{"compound": "WO₃", "space_group": "P2₁/c", "method": "r²SCANh", "volume per atom [A^3/atom]": 13.2, "expt.": "WO3 (P4/nmm): volume 13.83 Å³/atom (diffraction)"}
{"compound": "BaCrRuP₂", "space_group": "I-4m2", "method": "r2SCAN", "rigidity modulus [GPa]": 44.8, "modulus of elasticity in tension [GPa]": 114, "Poisson's ratio σ": 0.27, "density [g/cc]": 5.83, "bulk modulus (K) [GPa]": 80.7, "universal anisotropy index A^U": 0.54}
{"compound": "TbPdIn", "space_group": "P-62m", "system": "(10-10) surface, ending in TbPdIn over In", "method": "r2SCAN", "vacuum work function [eV]": 3.78}
{"compound": "NaTaTeO₆", "space_group": "P-31c", "method": "HSE06", "computed band-gap energy [eV]": 4.22}
{"compound": "NbCo₅", "space_group": "P-62m", "method": "PBEsol", "remark": "without LO-TO splitting", "highest phonon wavenumber at q = 0 (without LO–TO splitting) [cm⁻¹]": 286}
{"compound": "Sc2Ta4In3C3", "space_group": "C2/c", "method": "r2SCAN", "electronic density of states at the Fermi level N(E_F) [per eV per atom]": 0.39}
{"compound": "Cu2B2SeS3", "space_group": "C2", "method": "r2SCAN", "upper limit of the phonon spectrum [cm⁻¹]": 692, "highest longitudinal-optic mode frequency at the Brillouin zone centre [cm⁻¹]": 669, "mean phonon frequency [cm⁻¹]": 318, "Debye temperature from the mean lattice vibrational frequency [K]": 611, "largest phonon band gap [cm⁻¹]": 118, "zero-point vibrational energy (ZPVE) [meV per atom]": 59.2}
{"compound": "PbHg₂F₆", "space_group": "Cmce", "method": "GW (G0W0@r²SCAN)", "computed band-gap energy [eV]": 3.75}
{"compound": "Sr₃B₂S₆", "space_group": "C2/c", "system": "conduction electrons", "method": "HSE06 + SOC", "thermopower at 600 K for a doping level of 1e+18 cm⁻³ [μV K⁻¹]": -709, "thermopower at 600 K for a doping level of 1e+19 cm⁻³ [μV K⁻¹]": -510, "thermopower at 600 K for a doping level of 1e+20 cm⁻³ [μV K⁻¹]": -313, "thermopower at 600 K for a doping level of 1e+21 cm⁻³ [μV K⁻¹]": -121}
{"compound": "BaTe", "space_group": "Pm-3m", "method": "r²SCAN+rVV10", "one-dimensional rms displacement of Ba atoms at 298 K [Å]": 0.137, "one-dimensional rms displacement of Te atoms at 298 K [Å]": 0.116}
{"compound": "HgMg₂Zn₂SeTe₄", "space_group": "Cm", "method": "r2SCAN", "unit cell dimension a [Å]": 36.12, "cell parameter along the b axis [Å]": 4.416, "c [Å]": 7.685, "density [g/cc]": 5.265, "average nearest-neighbor distance ⟨d_NN⟩ [Å]": 2.656, "conventional unit cell angle β [deg]": 93.77}
{"compound": "MoSi2-type FeAl2", "space_group": "I4/mmm", "method": "LDA", "volume per atom [A^3/atom]": 12.1}
{"compound": "Mg₂Zn₃Se₂O₃", "space_group": "P1", "method": "MACE-MPA-0 (machine-learned potential)", "heat of formation [eV atom⁻¹]": -1.50}
{"compound": "LiCeBi2", "space_group": "P4/nmm", "method": "r²SCAN+rVV10", "first-neighbor distance r(Li–Bi) [Å]": 2.86, "Bi–Bi nearest-neighbor distance [Å]": 3.18, "first-neighbor distance r(Ce–Bi) [Å]": 3.35}
{"compound": "V2Pd3", "space_group": "I4/mmm", "system": "(101) surface, ending in half a plane of Pd over Pd and V", "method": "r2SCAN", "vertical relaxation of surface palladium (negative towards the centre of the slab) [Å]": -0.14}
{"compound": "BaRh₃Ga₂", "space_group": "P6/mmm", "method": "r2SCAN", "L* (CIELAB colour)": 78, "CIELAB red-green coordinate a*": -3, "b* value": 4, "chroma (C*_ab)": 5}
{"compound": "B1 MgO", "system": "B-on-Mg substitution next to an O-site vacancy", "method": "HSE06", "remark": "B_Mg–v_O can rearrange into a lower defect", "binding energy (energy released on pairing) for (B_Mg-V_O)••• formed from B_Mg• + V_O•• [eV]": 0.48, "binding energy (energy released on pairing) for (B_Mg-V_O)•• formed from B_Mg• + V_O• [eV]": 0.30, "binding energy (energy released on pairing) for (B_Mg-V_O)• formed from B_Mg• + V_O× [eV]": 0.21, "binding energy (energy released on pairing) for (B_Mg-V_O)× formed from B_Mg× + V_O× [eV]": 0.59, "binding energy (energy released on pairing) for (B_Mg-V_O)′ formed from B_Mg′ + V_O× [eV]": 1.05}
{"compound": "K₆H₃ClF₂", "space_group": "C2/m", "method": "r²SCAN shifted to the HSE06 gap", "RI (long-wavelength limit)": 1.52, "electronic dielectric constant": 2.30, "refractive index at 589 nm": 1.54, "zero-frequency electronic birefringence Δn(0)": 0.007, "Δn(589 nm)": 0.009, "V_d": 29}
{"compound": "BaAgAs", "space_group": "P6₃/mmc", "system": "Ag antisite on the Ba site", "method": "DD-RSH-CAM", "(0/-) thermodynamic transition level above the valence band edge [eV]": 0.00, "(0/-) thermodynamic transition level below the conduction band edge [eV]": 0.70}
{"compound": "Ti₆VRh₅", "space_group": "Immm", "method": "r2SCAN", "V_zz(V) [×10²¹ V/m²]": 0.22, "η_Q(V)": 0.39, "size of the V NMR quadrupolar coupling C_Q [MHz]": 0.274, "highest zero-field quadrupole resonance frequency of the V nuclei [MHz]": 0.058}
{"compound": "ScVO₃", "space_group": "Pnma", "system": "+0.5% uniaxial strain along [010]", "method": "PBEsol+DMFT", "largest long-lived d-shell local moment in the paramagnetic state [Bohr magnetons]": 1.909, "largest equal-time local magnetic moment of any d shell [Bohr magnetons]": 2.135}
{"compound": "K₃Sb₇O₉S₃", "space_group": "P6₃", "method": "r2SCAN", "heat of formation [eV atom⁻¹]": -1.34}
{"compound": "InTlF₆", "space_group": "R-3", "method": "r2SCAN", "remark": "doubtful: it relaxed to a cell whose proportions differ from the given one's by over 8%", "volume per atom [A^3/atom]": 15.0}
{"compound": "Sr₂CoWO₆", "space_group": "C2/m", "method": "r²SCAN+U", "remark": "has imaginary modes", "minimum phonon frequency (negative if imaginary) [cm⁻¹]": -50, "upper limit of the phonon spectrum [cm⁻¹]": 842}
{"compound": "SrCaCu₄", "space_group": "Immm", "method": "r2SCAN", "Cu–Cu nearest-neighbor distance [Å]": 2.42, "first-neighbor distance r(Ca–Cu) [Å]": 3.13, "first-neighbor distance r(Sr–Cu) [Å]": 3.14}
{"compound": "CoIr₂", "space_group": "Cm", "method": "r²SCAN + SOC", "spin magnetization [T]": 0.81}
{"compound": "K9Sm3Si12O32F2", "space_group": "P-1", "method": "r2SCAN", "remark": "4f levels left out", "energy above the convex hull [meV per atom]": 0.0, "density [g/cc]": 3.14}
{"compound": "Sr₂Ti₆O₁₃", "space_group": "C2/m", "method": "r²SCAN+U", "Pugh ratio (K/G)": 2.16, "compressional wave velocity [km s⁻¹]": 7.12, "transverse speed of sound [km s⁻¹]": 3.81, "mean acoustic wave velocity [km s⁻¹]": 4.26, "Debye temp. [K]": 547, "theoretical minimum κ_L [W/(m·K)]": 1.5}
{"compound": "Y₂BiO₅", "space_group": "P2₁/c", "system": "(321) surface plane, 3 O (out of Y₂O₁₀) termination above YBi, Y₂O₇ (out of Y₂O₁₀) and YBi", "method": "r2SCAN", "surface energy γ [J/m^2]": 0.77}
{"compound": "Ca2Ir2P", "space_group": "C2/c", "method": "r2SCAN", "L* (CIELAB colour)": 70, "CIELAB red-green coordinate a*": 1, "b* value": 1, "chroma (C*_ab)": 1}
{"compound": "CaPdAgZn", "space_group": "R3m", "system": "(11-20) surface, 6.6 Å film", "method": "HSE06", "average DOS within approximately ±0.2 eV of the Fermi level [states/eV per atom]": 0.333}
{"compound": "CsMoO₂(NO₃)₃", "space_group": "C2", "system": "(10-1) surface plane, 2 O termination above O (out of ON), ON, N (out of ON) and O, from the bulk band edges", "method": "HSE06", "surface ionization potential [eV]": 9.39}